{"compound": "RuAl6Si2(10-10) surface", "space_group": "P-62m, no. 189", "system": "11.7 Å film", "method": "PBEsol+DMFT", "electronic heat capacity coefficient γ [mJ/(mol K²)]": 4.806}
{"compound": "IrPt", "space_group": "P4/nmm", "method": "r²SCAN", "lowest optical phonon at the zone centre (negative if imaginary) [cm⁻¹]": 85.40, "mean linear thermal expansion coefficient at 300 K [10⁻⁶/K]": 7.456, "mean Grüneisen parameter at 300 K": 2.529, "heat capacity at constant pressure at 300 K [J/(mol K)]": 50.46, "entropy at 298.15 K [J/(mol K)]": 76.64}
{"compound": "V2CrCo3", "space_group": "Cmmm, no. 65", "method": "r²SCAN", "energy above hull [meV/atom]": 48, "cohesive energy [eV/atom]": 4.56, "states at Fermi level [per eV per atom]": 0.94, "unenhanced Sommerfeld coefficient [mJ/(mol K²)]": 13.38, "density [g/cm³]": 7.66}
{"compound": "MoP (molybdenum phosphide)", "space_group": "P-6m2, no. 187", "system": "+2% biaxial strain in the (11-20) plane", "measured": "MoP (P-6m2): Sommerfeld coefficient = 2.38 mJ/(mol K²) (from the heat capacity, on a single crystal)", "method": "PBEsol+DMFT", "electronic heat capacity coefficient γ [mJ/(mol K²)]": 2.070}
{"compound": "FeRu5Al4", "space_group": "P4/mmm, no. 123", "method": "r²SCAN", "energy above hull [meV/atom]": 25, "cohesive energy [eV/atom]": 5.62, "states at Fermi level [per eV per atom]": 0.77, "unenhanced Sommerfeld coefficient [mJ/(mol K²)]": 18.0, "density [g/cm³]": 8.42}
{"compound": "Ti3Pd4", "space_group": "I4/mmm, no. 139", "method": "r²SCAN", "energy above hull [meV/atom]": 22, "cohesive energy [eV/atom]": 4.93, "states at Fermi level [per eV per atom]": 0.86, "unenhanced Sommerfeld coefficient [mJ/(mol K²)]": 14.14, "density [g/cm³]": 8.70}
{"compound": "YHf2Ir2", "space_group": "I4/mmm, no. 139", "method": "r²SCAN", "energy above hull [meV/atom]": 38, "cohesive energy [eV/atom]": 7.11, "states at Fermi level [per eV per atom]": 0.74, "unenhanced Sommerfeld coefficient [mJ/(mol K²)]": 8.75, "density [g/cm³]": 12.73, "formation energy with spin-orbit coupling [eV/atom]": -0.903}
{"compound": "LaMg9Zn2", "space_group": "I41/amd", "method": "r²SCAN", "energy above hull [meV/atom]": 15, "cohesive energy [eV/atom]": 1.97, "states at Fermi level [per eV per atom]": 0.39, "unenhanced Sommerfeld coefficient [mJ/(mol K²)]": 11.0, "density [g/cm³]": 3.02}
{"compound": "LaZrPt", "space_group": "P4/nmm, no. 129", "method": "r²SCAN", "energy above hull [meV/atom]": 0.0, "cohesive energy [eV/atom]": 6.01, "states at Fermi level [per eV per atom]": 0.78, "unenhanced Sommerfeld coefficient [mJ/(mol K²)]": 5.52, "density [g/cm³]": 9.07, "formation energy with spin-orbit coupling [eV/atom]": -0.912}
{"compound": "BaCuZn", "space_group": "P63/mmc", "method": "r²SCAN", "energy above hull [meV/atom]": 55, "cohesive energy [eV/atom]": 2.56, "states at Fermi level [per eV per atom]": 0.69, "unenhanced Sommerfeld coefficient [mJ/(mol K²)]": 4.89, "density [g/cm³]": 5.59}
{"compound": "Y6CoBiSb", "space_group": "P-6", "system": "+1% biaxial strain in the (10-10) plane", "method": "PBEsol+DMFT", "electronic heat capacity coefficient γ [mJ/(mol K²)]": 36.000}
{"compound": "HgZnTe2", "space_group": "R3m, no. 160", "method": "r²SCAN+rVV10", "vibrational entropy (50 K) [J/(mol K)]": 46.4, "vibrational entropy (100 K) [J/(mol K)]": 92.8, "vibrational entropy (200 K) [J/(mol K)]": 154.4, "vibrational entropy (298 K) [J/(mol K)]": 192.4, "vibrational entropy (600 K) [J/(mol K)]": 261.2, "vibrational entropy (1000 K) [J/(mol K)]": 312.0}